{"formula": "Y2Mo4O15", "sg": "#14", "experiment": "a = 6.811, b = 9.583, c = 10.512 Å (monoclinic, single crystal, 293 K, single-crystal X-ray diffraction, on the paper's own axes)", "xc": "BLYP", "unit-cell parameter a [angstrom]": 7.213, "b-axis lattice constant [angstrom]": 9.735, "lattice parameter c [angstrom]": 10.846, "beta [degrees]": 104.30}
{"formula": "BaTiS4", "sg": "#15", "xc": "HSE06 hybrid DFT", "unit-cell parameter a [angstrom]": 7.027, "b-axis lattice constant [angstrom]": 16.83, "lattice parameter c [angstrom]": 5.682}